CrIr2Pd (R-3m) by DFT-r2SCAN → formation enthalpy -0.11 eV per atom
K2Mg2O3 (P2_1/c, monoclinic) by DFT-r2SCAN → formation enthalpy -2.18 eV per atom
K2Co(SeO4)2·6H2O (P2_1/c, monoclinic) by r²SCAN+U → formation enthalpy -1.22 eV per atom
Fe2Zn (P-3m1, trigonal) by DFT-r2SCAN → formation enthalpy 0.03 eV per atom
FePd3 (I4/mmm) by DFT-r2SCAN → formation enthalpy -0.15 eV per atom [expt.: FePd3 (Pm-3m): formation enthalpy = -63.99 kJ/mol (high-temperature direct synthesis calorimetry)]
Mg5Ag4Zn (P4/mmm, tetragonal) by DFT-r2SCAN → formation enthalpy -0.18 eV per atom
Sc2ZrCo (Cmcm, orthorhombic) by DFT-r2SCAN → formation enthalpy -0.12 eV per atom
HgGaAlTe4 (I-4, tetragonal) by r²SCAN+D3(BJ) → formation enthalpy -0.40 eV per atom
In4C2SSe (I-4) by DFT (LDA) → formation enthalpy 0.16 eV per atom
Ru3Ir2Cu2 (R-3m, rhombohedral) by rMS-RPBEl (remark: doubtful: it includes the strain energy of another functional's geometry) → formation enthalpy 0.14 eV per atom
MgAg14Sn (P4/mmm, tetragonal) by DFT-r2SCAN → formation enthalpy -0.02 eV per atom
AgPd(IO3)3 (P-1, triclinic) by r²SCAN0 → formation enthalpy -0.25 eV per atom
Cs2PbGeSb2 (Cm, monoclinic) by DFT-r2SCAN → formation enthalpy -0.37 eV per atom
BaLaLuO2 (P4/mmm, tetragonal), 1 + 1 superlattice by DFT-PBEsol → formation enthalpy -2.28 eV per atom
Zr4GeSi3 (Pm, monoclinic) by DFT-r2SCAN → formation enthalpy -0.95 eV per atom
BaSrMg2Ta2N6 (Pmmn, orthorhombic) by DFT-r2SCAN → formation enthalpy -1.30 eV per atom
Al5N3As2 (I4/mmm, tetragonal) by rSCAN (remark: doubtful: it includes the strain energy of another functional's geometry) → formation enthalpy -0.36 eV per atom
Co5RhGa6 (Cmmm, orthorhombic) by DFT-r2SCAN → formation enthalpy -0.27 eV per atom
Y4Ni2Ag (Cc) by DFT-r2SCAN → formation enthalpy -0.23 eV per atom
Ca3Pu2MoN6 (C2/m, monoclinic) by DFT-r2SCAN → formation enthalpy -1.26 eV per atom
CaMgSb (I4/mmm) by r²SCAN+rVV10 → formation enthalpy -0.87 eV per atom
Ba3Pd2Au2Ge4 (Immm, orthorhombic) by DFT-r2SCAN → formation enthalpy -0.72 eV per atom
LiCoInF6 (P42nm) by r²SCAN+U → formation enthalpy -2.76 eV per atom
Ti5Ga2As (Amm2) by DFT-r2SCAN → formation enthalpy -0.68 eV per atom